Simulation summary

Crystal & Symmetry & Case & lab value & Functional & Remark & Result \\
\hline
HfO2 & #29 & H-Y pair (H_i–Y_Hf) & - & HSE06 hybrid DFT & shallow levels aren't counted & highest thermodynamically stable charge state 1 e; lower limit of the stable charge-state range -2 e \\
Y2CoZn2 & C2/m & - & - & r2SCAN meta-GGA & - & shear modulus 26.2 GPa; tensile modulus 69.7 GPa; negative ratio of transverse to axial strain 0.33; mass density 6.01 g cm⁻³; K 68.8 GPa; elastic anisotropy (universal index) 1.4 \\
InAl3As4 & Amm2 & - & - & sX-LDA & doubtful: it includes the strain energy of another functional's geometry & energy difference ΔE with respect to the Pmm2 ordered configuration 8.683 meV per atom \\
Mn3Ga2Cr12Se24 & I-4m2 & - & - & r2SCAN meta-GGA & - & effective mass of electrons in the (001) plane 0.39 m₀; conduction-band effective mass along c 2.6 m₀ \\
Co4Nb2O9 & P-3c1 & - & ordered moment 3 μB (for Co, approximate, neutron diffraction) & r2SCAN+U & - & Co spin moment 2.59 μ_B \\
Ba2Cu(PO4)2 & C2/m & - & - & r2SCAN+U & - & mean-field ordering temperature 39 K; Curie–Weiss temperature -40 K; magnon bandwidth 20 meV; maximum magnon velocity v_max 16 km/s \\
Sc2Se2S & #12 & 600 K & - & r2SCAN meta-GGA & - & phonon frequency below which 50% of the heat is carried for a grain size of 100 nm 64 cm⁻¹; phonon frequency below which 90% of the heat is carried for a grain size of 100 nm 167 cm⁻¹ \\
α-UO3 & #164 & - & - & r2SCAN meta-GGA & - & shear modulus 51 GPa; tensile modulus 141 GPa \\
corundum-type Ti2O3 & - & - & - & r2SCAN meta-GGA & - & net magnetization 0.0 Bohr magnetons per atom \\
amorphous Fe62B32Ta6 & - & - & - & r2SCAN meta-GGA & a learned potential made the glass & ρ 8.064 g cm⁻³; formation energy -0.043 eV atom⁻¹ \\
AuRu/a-HfO2 gate stack & - & - & - & r2SCAN meta-GGA & a learned potential made the glass; this method failed a lab check: effective work function on HfO₂ & gate electrode EWF 4.76 eV \\
AlGaIr2Ca2 & #15 & (001) face, 8.3 Å thin film & - & BLYP & doubtful: it includes the strain energy of another functional's geometry & E_surf 0.9 J m⁻² \\
Ag5Cu & #12 & pH: 0 & - & r2SCAN meta-GGA & - & r²SCAN hydrogen adsorption potential -0.10 V; electrosorption valency of H (r2SCAN) 0.90; OH electroadsorption potential from r2SCAN 0.11 V; OH electrosorption valency γ (r²SCAN meta-GGA) -1.2 \\
TiSrSiO5 & #15 & missing Si atom (VSi), Δμ at the growth limit of lowest defect ΔHf & - & r2SCAN with HSE06 band edges & - & formation energy E_f of the defect with charge -2 for a Fermi level at the top of the valence band 9.04 eV; formation energy E_f of the defect with charge -3 for a Fermi level at the top of the valence band 11.37 eV; formation energy E_f of the defect with charge -4 for a Fermi level at the top of the valence band 13.19 eV \\
V4C2GaSn & #187 & - & - & AM05 & doubtful: it includes the strain energy of another functional's geometry & E_f -0.5 eV atom⁻¹ \\
SnZn2O4 & #65 & 600 K & - & r2SCAN meta-GGA & - & phonon frequency below which 50% of the heat is carried for a grain size of 100 nm 92 cm⁻¹; phonon frequency below which 90% of the heat is carried for a grain size of 100 nm 268 cm⁻¹ \\
Ca2BiF & P4/nmm & - & - & BSE on r2SCAN & - & X-ray linear dichroism (XLD) at the fluorine K edge 1.17 Mb; BSE depth of the lowest-energy F K-edge XAS peak below the CBM -0.4 eV \\
Pu2SrRbI8 & #10 & - & - & r2SCAN+U & - & E_f -1.6 eV atom⁻¹ \\
ScIn2VO6 & R3 & - & - & r2SCAN+U & - & one-dimensional rms displacement of Sc atoms at 298 K 0.067 angstrom; one-dimensional rms displacement of In atoms at 298 K 0.067 angstrom; one-dimensional rms displacement of V atoms at 298 K 0.063 angstrom; one-dimensional rms displacement of O atoms at 298 K 0.077 angstrom \\
WSnFeO6 & #15 & - & - & r2SCAN+U & - & largest sphere-integrated spin magnetisation 3.49 μ_B \\
C8H12B2N4O5 & #18 & - & volume 9.44 Å³/atom (120 K, diffraction) & r2SCAN+rVV10 & - & cell volume per atom 9 Å3/atom \\
NiNbGe & #139 & - & - & PET-OMat-S (machine-learned potential) & - & E_f -0.4 eV atom⁻¹ \\
GaScSiO5 & #9 & - & - & r2SCAN meta-GGA & - & cell volume per atom 11 Å3/atom \\
C26H16O2 & P21/c & at 0.5 GPa & - & SCAN0 & - & calculated Eg^dir 3.301 eV \\